{"compound": "BaZnSi", "space_group": "P63/mmc", "measured": "volume 26.90 Å³/atom (diffraction)", "method": "HSE", "volume [Å³ per atom]": 27.2}
{"compound": "FeGeO4Rb2", "space_group": "I-4, tetragonal", "method": "r2SCAN+U", "volume [Å³ per atom]": 16.5}
{"compound": "ordered OsAs0.5P1.5", "space_group": "Pm, monoclinic", "method": "r²SCAN", "volume [Å³ per atom]": 15.3}
{"compound": "GaBr2 (gallium dibromide)", "space_group": "Pnna, orthorhombic", "method": "r2SCAN+rVV10", "volume [Å³ per atom]": 30.6}
{"compound": "NaMnSb", "space_group": "P4/nmm", "method": "r²SCAN", "volume [Å³ per atom]": 26.4}
{"compound": "Cu4GaGe3La2", "space_group": "P-4m2, tetragonal", "method": "r²SCAN", "volume [Å³ per atom]": 18.0}
{"compound": "FeLuMn2O9Sr2", "space_group": "P21/c, monoclinic", "method": "r2SCAN+U", "volume [Å³ per atom]": 11.1}
{"compound": "ScSiV", "space_group": "P4/nmm, tetragonal", "method": "r²SCAN", "volume [Å³ per atom]": 16.6}